| Compound | Space group | System | experimental value | Method | Remark | Result |
|---|---|---|---|---|---|---|
| AgIn$_{3}$As$_{2}$S$_{2}$ | P$\bar{4}$m2 | - | - | MACE-MPA-0 (machine-learned potential) | - | lowest optical phonon at the zone centre (negative if imaginary) 43.34 cm⁻¹ |
| Mg$_{5}$ZnO$_{6}$ | P$\bar{6}$m2 | pressurized to 4 GPa | - | DFT-PBEsol | - | lowest optical phonon at the zone centre (negative if imaginary) 117.3 cm⁻¹; mean lattice thermal conductivity at 300 K 32.44 W/(m K); lattice thermal conductivity across the c axis at 300 K 30.79 W/(m K); lattice thermal conductivity along the c axis at 300 K 35.73 W/(m K); mean lattice thermal conductivity at 300 K with a single isotope of each element 33.97 W/(m K) |
| ordered CoGa$_{0.2}$Al$_{0.8}$ | P4/mmm | - | - | DFT-PBEsol | - | lowest optical phonon at the zone centre (negative if imaginary) 101.4 cm⁻¹ |
| Rb$_{2}$SeBr$_{4}$ | I4/mmm | - | - | DFT-HSE06 | - | lowest optical phonon at the zone centre (negative if imaginary) 29.84 cm⁻¹ |
| PbO | I4/m | +2.4% shear strain between [100] and [001] | - | rVV10 | - | lowest optical phonon at the zone centre (negative if imaginary) 26.60 cm⁻¹ |
| VAg | P4/nmm | - | - | DFT-PBEsol | - | lowest optical phonon at the zone centre (negative if imaginary) 51.17 cm⁻¹ |
| Cu2ZnSnS4 | P-42m | - | Cu2ZnSnS4 (I-4): thermal conductivity 5.1 W/(m K) (single crystal, 295 K, 3-omega method), thermal conductivity 4.72 W/(m K) (300 K) | DFT-r2SCAN | - | lowest optical phonon at the zone centre (negative if imaginary) 69.47 cm⁻¹; mean lattice thermal conductivity at 300 K 10.02 W/(m K); lattice thermal conductivity across the c axis at 300 K 10.29 W/(m K); lattice thermal conductivity along the c axis at 300 K 9.473 W/(m K); mean lattice thermal conductivity at 300 K with a single isotope of each element 10.16 W/(m K) |
| C15 NbCo2 | Fd-3m | +2% biaxial strain in the (001) plane | - | MACE-MPA-0 (machine-learned potential) | - | lowest optical phonon at the zone centre (negative if imaginary) 68.45 cm⁻¹ |
| Ru$_{2}$CuAl$_{9}$ | P$\bar{3}$m1 | - | - | HSE12s | - | lowest optical phonon at the zone centre (negative if imaginary) 100.4 cm⁻¹ |
| Ta$_{2}$CuRuNi$_{2}$Ga$_{2}$ | C222 | - | - | PET-OMat-S (machine-learned potential) | - | lowest optical phonon at the zone centre (negative if imaginary) 35.84 cm⁻¹ |
| CdHg$_{2}$Se$_{2}$Te | Cmc2$_{1}$ | - | - | DFT-r2SCAN | - | lowest optical phonon at the zone centre (negative if imaginary) 19.01 cm⁻¹; mean lattice thermal conductivity at 300 K 0.537 W/(m K); mean lattice thermal conductivity at 300 K with a single isotope of each element 0.538 W/(m K) |
| NaScO$_{2}$ | I$\bar{4}$2d | - | - | DFT-HSE06 | - | lowest optical phonon at the zone centre (negative if imaginary) 174.7 cm⁻¹ |
| antiperovskite Ca3SnO | Pm-3m | +2.25% biaxial strain in the (110) plane | - | DFT (LDA) | - | lowest optical phonon at the zone centre (negative if imaginary) 97.46 cm⁻¹ |
| SiTe (silicon monotelluride) | Cmc2$_{1}$ | biaxially strained by -3% in the (010) plane | - | rev-vdW-DF2 | - | lowest optical phonon at the zone centre (negative if imaginary) 58.31 cm⁻¹ |
| Al$_{3}$NPAs | P3m1 | uniaxial strain ε = +2% along [1$\bar{1}$00] | - | DFT-PBEsol | - | lowest optical phonon at the zone centre (negative if imaginary) 47.24 cm⁻¹ |
| BaMgAu$_{2}$Zn | I$\bar{4}$m2 | - | - | MACE-MPA-0 (machine-learned potential) | - | lowest optical phonon at the zone centre (negative if imaginary) 58.52 cm⁻¹ |
| Zr$_{2}$RhHg | P4/mmm | - | - | DFT-HSE06 | doubtful: it relaxed to a cell whose proportions differ from the given one's by over 8% | lowest optical phonon at the zone centre (negative if imaginary) 36.74 cm⁻¹ |
| MgZrFe$_{4}$ | F$\bar{4}$3m | - | - | PET-OMat-S (machine-learned potential) | - | lowest optical phonon at the zone centre (negative if imaginary) 177.8 cm⁻¹ |
| In$_{3}$GaAl$_{2}$N$_{6}$ | P3m1 | - | - | DFT-PBEsol | - | lowest optical phonon at the zone centre (negative if imaginary) 53.40 cm⁻¹; mean lattice thermal conductivity at 300 K 53.66 W/(m K); lattice thermal conductivity across the c axis at 300 K 67.19 W/(m K); mean lattice thermal conductivity at 300 K with a single isotope of each element 54.37 W/(m K) |
| D022 TaPd3 | I4/mmm | +2.4% uniaxial strain along [100] | - | DFT-PBEsol | - | lowest optical phonon at the zone centre (negative if imaginary) 123.7 cm⁻¹ |
| NaIrF6 | R-3 | - | - | CHGNet 0.3.0 (machine-learned potential) | - | lowest optical phonon at the zone centre (negative if imaginary) 58.46 cm⁻¹ |
| CsClF6 | R-3 | - | - | DFT-r2SCAN | - | lowest optical phonon at the zone centre (negative if imaginary) 63.48 cm⁻¹; mean electronic relative permittivity 2.419; long-wavelength refractive index (mean over directions) 1.555; birefringence (extraordinary less ordinary index) 0.016 |
| VZrSnSe6 | R3 | - | - | rVV10 | - | lowest optical phonon at the zone centre (negative if imaginary) 48.48 cm⁻¹ |
| LaCoNiP2 | I-4m2 | - | - | DFT-r2SCAN | - | lowest optical phonon at the zone centre (negative if imaginary) 114.8 cm⁻¹ |